r²SCAN predicts that UBC (space group Pnma) has a largest atomic moment of 1.14 μB, a magnetisation of 0.00 T, a size of the spin polarisation at Fermi level of 0.0 % and a lead of parallel spins over the best other order of -34 meV per magnetic atom.

PBE-D4 gives Zn-MOF-74 with Ni substituted at 3 of the six metal sites and F on the linker rings a binding of PH3 of 98.8 kJ/mol, a density of 1.36 g/cm³, a largest sphere that fits of 11.2 Å and a largest sphere that passes of 9.7 Å.

HSE predicts that GaCuBr$_{4}$ (space group P-42c) has a volume of 32 Å³/atom.

r²SCAN predicts that U$_{2}$AsN$_{2}$ (space group P-3m1) has a density of 11.07 g/cm³, a cohesive energy of 6.25 eV/atom and a states at Fermi level of 0.42 per eV per atom.

GFN1-xTB (tight binding) predicts that B1 PbTe (+1.5% biaxial strain in the (001) plane) has a volume of 31 Å³/atom. When unstrained PbTe (Fm-3m) is measured, the volume is 33.61 Å³/atom (298 K, diffraction).

r²SCAN gives MgLi$_{2}$SiO$_{4}$ (space group P2/m) an energy of formation of -2.7 eV/atom.

r²SCAN gives ZrYAs$_{2}$ (space group R-3m) a density of 6.16 g/cm³, an energy above competing phases of 26 meV/atom, a cohesive energy of 5.44 eV/atom and a states at Fermi level of 0.44 per eV per atom.

PET-MAD-S 1.6 (machine-learned potential) gives Al$_{2}$Nb$_{4}$CN (space group P-3m1) (remark: without LO-TO splitting) a top optical phonon of 628 cm-1.

PET-OMat-S (machine-learned potential) predicts that Zn$_{2}$MgS$_{3}$ (space group I-4m2) has a volume of 21 Å³/atom.

r²SCAN predicts that Nb$_{2}$In$_{4}$O$_{7}$ (space group P-3m1) has a mean electron mass of 0.44 m_e.

GGA-PBEsol predicts that antifluorite Li$_{2}$O (-1% biaxial strain in the (001) plane) has a lowest optical phonon at the zone centre (negative if imaginary) of 461.0 cm⁻¹, a mean lattice thermal conductivity at 300 K of 22.52 W/(m K), a lattice thermal conductivity across the c axis at 300 K of 22.31 W/(m K), a lattice thermal conductivity along the c axis at 300 K of 22.94 W/(m K) and a mean lattice thermal conductivity at 300 K with a single isotope of each element of 23.32 W/(m K).

r2SCAN+rVV10 gives Na$_{2}$GeSe$_{3}$ (space group Cmc2$_{1}$) a volume of 28 Å³/atom.

GGA-PBEsol predicts that ScSe (space group Fm-3m) (on the lattice of ScS) (remark: doubtful) has a phonon-limited resistivity at 300 K of 20 μΩ cm.

r²SCAN predicts that A15 Mo3Si (space group Pm-3n) (remark: doubtful: it includes the strain energy of another functional's geometry) has an energy of formation of -0.3 eV/atom. Experimentally, it has a formation enthalpy of -117 kJ/mol (298 K).

r²SCAN predicts that ordered Sc$_{0.75}$Al$_{0.25}$N (space group C2/m) has a hole mass (harmonic mean over directions) of 0.411 m_e.

GGA-PBEsol gives ordered Ga$_{0.5}$Al$_{0.5}$N (space group P4/mmm) (+0.75% uniaxial strain along [110]) a bulk modulus of 245 GPa.

r2SCAN+U gives AcBi2NiReO9 (space group Pna21) a density of 8.81 g/cm³ and an energy above competing phases of 20 meV/atom.

r²SCAN predicts that LiB$_{4}$Se$_{3}$ (space group R-3) has a density of 3.59 g/cm³ and a cohesive energy of 4.54 eV/atom.

r²SCAN predicts that NaHSe (space group R3m) has a bulk modulus of 20 GPa, a shear modulus of 8 GPa and a Young's modulus of 21 GPa.

HSE gives K$_{3}$OI (space group Pm-3m) (at 4 GPa) a computed band gap of 2.7 eV.

r2SCAN+rVV10 predicts that Cs2InCl4 (space group Cmmm) has a density of 3.46 g/cm³ and a cohesive energy of 3.27 eV/atom.

GGA-PBEsol gives YB$_{2}$ (space group P6/mmm) (on the lattice of ScB2) a lowest optical phonon at the zone centre (negative if imaginary) of 470.8 cm⁻¹.

r²SCAN predicts that ZrSr$_{2}$GeO$_{6}$ (space group Fm-3m) has an energy of formation of -3.1 eV/atom.

PET-OMAD-S (machine-learned potential) predicts that GaBP2 (space group P-4m2) has a volume of 15 Å³/atom.